Crystal  Space group  System  Method  Remark  Result  observed
Cs₂HfF₆  Fm3̄m, cubic  -  DFT (r2SCAN)  -  density 4.72 g cm⁻³; energy above the convex hull of competing phases 32 meV atom⁻¹; cohesive energy Ec 5.13 eV per atom  -
SmPb₂Sn  P4/mmm, tetragonal  -  DFT (r2SCAN)  -  density 10.02 g cm⁻³; energy above the convex hull of competing phases 37 meV atom⁻¹; density of states at the Fermi level 0.59 per eV per atom  -
MgNi₄S₈  R3̄m, rhombohedral  -  DFT (PBE)  -  computed bandgap energy 0.00 eV  -
ordered MoAs₀.₅Sb₀.₅  P6̄m2, hexagonal  -  DFT (r2SCAN)  -  volume 17.8 A^3/atom  -
ordered Cd₀.₅Zn₀.₅S  P4̄m2, tetragonal  -  MS2  -  electron effective mass 0.17 mₑ  -
CaC2  I4/mmm  at 10 GPa  DFT (PBEsol)  -  minimum optical phonon frequency ω_min at the Γ point (imaginary modes negative) 310.8 1/cm  -
TiWVC  P6₃mc, hexagonal  -  PET-OMat-S (machine-learned potential)  -  minimum optical phonon frequency ω_min at the Γ point (imaginary modes negative) -42.95 1/cm  -
MgAc₂ZrO₆  C2/m, monoclinic  -  DFT (r2SCAN)  -  energy release (−ΔE) for reaction with water ice 0.49 eV per molecule  -
IrSi2  Fm-3m  -  DFT (PBE)  -  computed bandgap energy 0.00 eV  -
NaCuSnSe2  P4/nmm  -  HSEsol  -  computed minimum vertical gap between the valence and conduction bands 0.54 eV; density 5.50 g cm⁻³; energy above the convex hull of competing phases 36 meV atom⁻¹  -
ScZrTaB₆  P6̄m2, hexagonal  -  DFT (r2SCAN)  -  density 7.28 g cm⁻³; cohesive energy Ec 7.07 eV per atom; density of states at the Fermi level 0.09 per eV per atom  -
russellite Bi₂WO₆  -  -  DFT (r2SCAN)  -  density 9.28 g cm⁻³; energy above the convex hull of competing phases -44 meV atom⁻¹; cohesive energy Ec 5.13 eV per atom  density = 9.5 g/cm³
zircon-type LuPO₄  -  -  DFT (PBEsol)  -  elastic stiffness constant C33 381.6 GPa; elastic stiffness constant C44 81.57 GPa; Poisson's ratio (Voigt–Reuss–Hill average) 0.301; polycrystalline longitudinal sound velocity 6.230 km/s; S-wave velocity of the polycrystalline material 3.325 km/s; Debye temperature from elastic wave velocities 490.6 K  C33 = 382 GPa (Brillouin scattering), C44 = 84.6 GPa (Brillouin scattering), Poisson's ratio = 0.31 (Hill average of elastic constants measured by Brillouin scattering), longitudinal speed of sound = 6.4 km/s (as a Hill average, from the elastic constants), transverse speed of sound = 3.351 km/s (single crystal, Hill average of earlier measured single-crystal elastic constants), Debye temperature = 495 K (as a Hill average, from the elastic constants)
ThPtP  I4₁md, tetragonal  wavelength: 633, thickness: 10  DFT (PBEsol)  -  lowest principal plasma energy 1.96 eV; ratio of the second-largest to the largest principal plasma energy 1; spectral reflectance at 633 nm 43 %; plasmonic FOM (−Re ε/Im ε) at 633 nm 0.00; lightness in CIE L*a*b* colour space 72; color coordinate a* -2  -
alpha-SnO  P4/nmm  sheet, 1 layer  optB88-vdW  -  energy of cleavage 0.37 J/m^2  -
ZrCd₂Al  Fm3̄m, cubic  -  DFT (r2SCAN)  -  average DOS within approximately ±0.2 eV of the Fermi level 0.805 states/eV per atom; avg. Fermi velocity vF 4.353 10⁵ m/s; Drude ħω_p (rms average over x, y and z) 5.407 eV; orientationally averaged ρλ figure of merit 9.232 10⁻¹⁶ Ω m²  -
rutile IrO₂  -  -  DFT (r2SCAN)  -  volume 10.8 A^3/atom  volume = 10.68 Å³/atom (diffraction)
beta-brass (CuZn)  Pm-3m  -1% biaxial strain in the (111) plane  DFT (PBEsol)  without LO-TO splitting  ω_max(Γ) 222 1/cm  -
ScMgB  P-3m1  -  DFT (r2SCAN)  -  electrical resistivity due to phonon scattering at 300 K in the direction of highest conductivity, calculated with r²SCAN 15.29 micro-ohm cm  -
ordered Ba₀.₇₅Ca₀.₂₅Br₂  P4̄3m, cubic  -  hybrid DFT (HSE06)  -  computed bandgap energy 5.51 eV  -
vacancy-ordered double perovskite Rb₂MoBr₆  -  -  r2SCAN+U+rVV10  the magnetic order is undecided  largest atomic magnetic moment 1.61 μ_B; saturation magnetization 0.08 T; energy gain of the FM state over the most stable alternative spin configuration 0.0 meV per magnetic atom  -
Sm₄Mg₁₃Ni₄Cd₃  Amm2, orthorhombic  -  DFT (r2SCAN)  -  volume 21.4 A^3/atom  -
Sm₂Mn₆Fe₁₁C₃  R3̄m, rhombohedral  -  DFT (PBE)  -  unit cell dimension a 8.707 Å; unit-cell parameter c 12.36 Å  -
AcBiTe  I4/mmm, tetragonal  -  DFT (r2SCAN)  -  solar absorptivity of a planar surface 52 %; daylight transmittance at a film thickness of 200 nm 4 %; ratio of the second-largest to the largest principal plasma energy 1  -
ZrSiC₂  R3m, rhombohedral  -  DFT (r2SCAN)  -  unit cell dimension a 3.309 Å; unit-cell parameter c 16.90 Å; density 4.456 g cm⁻³; average nearest-neighbor distance ⟨dNN⟩ 1.973 Å  -
NbMnCo2  Fm-3m  -  DFT (r2SCAN)  -  density 8.32 g cm⁻³; cohesive energy Ec 5.01 eV per atom; density of states at the Fermi level 0.48 per eV per atom  -
Ba₂YBiO₆  R3̄, rhombohedral  -  DFT (PBE)  -  density 6.83 g cm⁻³; energy above the convex hull of competing phases -77 meV atom⁻¹; cohesive energy Ec 5.34 eV per atom  -
HfPd₂Li  Fm3̄m, cubic  -  DFT (PBEsol)  -  formation energy from the elements -0.60 eV per atom  -
ScIrSn  Pnma  -  r2SCAN+rVV10  -  ν_NQR of the highest-frequency ⁴⁵Sc line 4.91 MHz  -
BaLaNiRuO₆  I4̄, tetragonal  -  DFT (r2SCAN)  -  largest atomic magnetic moment 1.63 μ_B; saturation magnetization 0.00 T; energy gain of the FM state over the most stable alternative spin configuration -11 meV per magnetic atom  -
zinc blende AlAs  F4̄3m, cubic  -4.5% biaxial strain in the (110) plane  DFT (PBE)  -  static relative permittivity 11.3  unstrained AlAs (zincblende, F-43m): static permittivity = 10.1 (298 K)
SnBrCl  Pnma, orthorhombic  -  DD-r2SCANH with spin-orbit coupling  -  computed bandgap energy 3.93 eV  -